According to PBE, Zr3Ti2N5 (space group C2/m, No. 12) has a volume of 11.2 A^3/atom.

According to r2SCAN, AuCu3-type ScGa3 (-2.25% (111) biaxial strain) has a volume of 16.5 A^3/atom. Measurements on unstrained ScGa3 (Pm-3m) find a volume of 17.17 Å³/atom (diffraction).

At the r2SCAN level, LaRuGeSi (space group Cmcm, No. 63) shows a volume of 19.8 A^3/atom.

At the PBEsol level, LuAuGe (space group P63mc) shows a volume of 19.5 A^3/atom. Experimentally, it has a volume of 19.68 Å³/atom (diffraction).

According to r2SCAN+rVV10, Li13(PNO3)(PO4)3 (space group Pm) has a volume of 9.5 A^3/atom.

According to Stillinger-Weber (force field), wurtzite CdS (under 3 GPa pressure) has a volume of 23.7 A^3/atom. As measured, CdS (P63mc) at ambient pressure has a volume of 25.12 Å³/atom (diffraction).

According to r2SCAN, Zr6CuIn2 (space group P-62m) has a volume of 21.9 A^3/atom.

At the r2SCAN level, WB3 (space group P-3m1, No. 164) shows a volume of 8.7 A^3/atom.